Computed values

Calculations on Al2 Ta1 Zr1 (No. 123) with r2SCAN yield a frequency of the lowest Γ-point optical mode (negative values denote imaginary frequencies) of 103.6 cm-1, a basal-plane ρe-ph at room temperature of 14.34 micro-ohm cm, a phonon-limited resistivity along the c axis at room temperature of 17.90 micro-ohm cm, an electron-phonon coupling constant λ of 0.426 and a mean free path of electrons at room temperature of 8.715 nm.

With PBEsol, we obtain for ordered Na0.5Li1.5O (No. 224) a cell volume per atom of 10 Å3/atom.

With HSE06, we obtain for Ag3VO4 (Pmn21) a calculated minimum vertical gap between the valence and conduction bands of 2.14 eV.

Calculations on Dy2 O1 S2 (No. 14) with r2SCAN yield a cell volume per atom of 19 Å3/atom. As measured, it has a volume of 19.29 Å³/atom (diffraction).

Calculations on WMo2Se2S4 (P3m1) with r²SCAN+D4 yield a mh* along the lightest direction of 0.57 m0, a hole effective mass in the heaviest direction of 4.42 m0, a splitting between the top two valence bands at the VBM of 0.93 eV and an avg. intralayer hole eff. mass of 0.57 m0.

Calculations on Mg1 N1 O1 Ta1 (No. 186) with r2SCAN yield a volumetric mass density of 9.68 g/cm³ and a cohesive energy Ec of 6.27 eV/atom.

With LDA, we obtain for cubic perovskite CsCdF3 ((001)-plane biaxial strain: +2%, cell clamped out of plane) an elastic strain energy of 7.676 meV/atom and a ⟨σ∥⟩ (tension positive) of 3.446 GPa.

Calculations on A15 Nb3Ir with PBEsol yield an average DOS within approximately ±0.2 eV of the Fermi level of 0.658 states/eV per atom.